First-principles data

compound  space group  method  remark  bulk modulus divided by modulus of rigidity  compressional wave velocity [km s⁻¹]  transverse speed of sound [km s⁻¹]  vm [km s⁻¹]  T_Debye [K]  minimum lattice thermal conductivity κ_min [W/(m K)]  measured
Fe3CrSn2(PO4)6  R3  r2SCAN+U  -  2.25  6.84  3.61  4.04  516  1.4  -
AlSiO3(OH)  P21/c  DFT-r2SCAN  -  1.21  8.91  5.58  6.15  927  2.9  -
PrMn2Ge2  I4/mmm  DFT-r2SCAN  metallic, and in good metals electrons carry most of the heat  1.46  4.78  2.86  3.16  351  0.81  Debye temperature 306 K (polycrystal, calorimetric, heat capacity)
Sc2Al3  Fdd2  DFT-r2SCAN  metallic, and in good metals electrons carry most of the heat  1.71  7.07  4.05  4.50  501  1.2  -